| crystal | symmetry | system | method | remark | formation energy [eV/atom] | experiment |
|---|---|---|---|---|---|---|
| Ag1 Cu1 Ga2 S1 Te3 | Cm, No. 8 | - | HSE06 | - | -0.43 | - |
| B48 Li9 Na2 Ti19 W1 | P6/mmm, No. 191 | - | r²SCAN | - | -0.86 | - |
| Br6 Ga1 In1 Mn1 | P312, No. 149 | - | MS2 | - | -0.85 | - |
| skutterudite IrSb₃ | - | - | r²SCANh | - | -0.47 | formation enthalpy = -182 kJ/mol (powder, high-temperature direct synthesis calorimetry) |
| H1 I2 La1 | R3m, No. 160 | - | r²SCAN+rVV10 | - | -1.51 | - |
| Cu3SbS3 | P212121 | - | r²SCAN | - | -0.27 | Cu3SbS3 (P21/c): formation enthalpy = -0.2803 eV/atom (powder, 298 K, EMF with solid electrolyte) |
| Pb4SSe3 | P21/m | - | WC | doubtful: it includes the strain energy of another functional's geometry | -0.53 | - |
| Be1 P1 Rb1 | Pnma, No. 62 | - | r²SCAN+rVV10 | - | -0.59 | - |
| Cu1 La3 | P4/mmm, No. 123 | - | r²SCAN+D4 | - | -0.03 | - |
| Au2 I4 Na1 Tl1 | I222, No. 23 | - | LDA | - | -0.70 | - |
| ordered Hf₀.₂₅Zr₀.₇₅Se₁.₅Te₀.₅ | P3m1, No. 156 | - | r²SCAN+D3(BJ) | - | -1.43 | - |
| V5MnNi4 | P4/mmm | - | PBEsol | - | -0.15 | - |
| Cu1 In6 Sb2 | P6̄2m, No. 189 | 42% unlike-species pairs, P6̄2m ordering | BEEF-vdW | doubtful: it includes the strain energy of another functional's geometry | 0.09 | - |
| CdGeAsP | I4̄2d, No. 122 | random alloy | r²SCAN+rVV10 | - | -0.14 | - |
| Cu1 O5 Os1 Ra1 | C2/c, No. 15 | - | r²SCAN+U | - | -1.61 | - |
| Ga1 Ir3 | Imm2, No. 44 | - | r²SCAN | - | -0.15 | - |
| Ge4 Zr5 | P6₃/mcm, No. 193 | - | LDA | - | -0.92 | - |
| Mn3 Ni1 Sb3 | Pnma, No. 62 | - | r²SCAN | - | -0.18 | - |
| Ni2 Rh3 V3 | Immm, No. 71 | - | r²SCAN | - | -0.32 | - |
| Ti5Mn4 | P-3m1 | - | r²SCAN | - | -0.10 | - |
| Hf1 S6 Zr2 | P3̄1m, No. 162 | - | r²SCAN+D3(BJ) | - | -1.88 | - |
| Cu2PtGa | P21/m | - | r²SCAN | - | -0.31 | - |
| Cd1 O10 P2 V2 | P2₁/c, No. 14 | - | r²SCAN+U | - | -2.39 | - |
| Be8PbSi8Sb15 | C2 | - | PBEsol | - | 0.13 | - |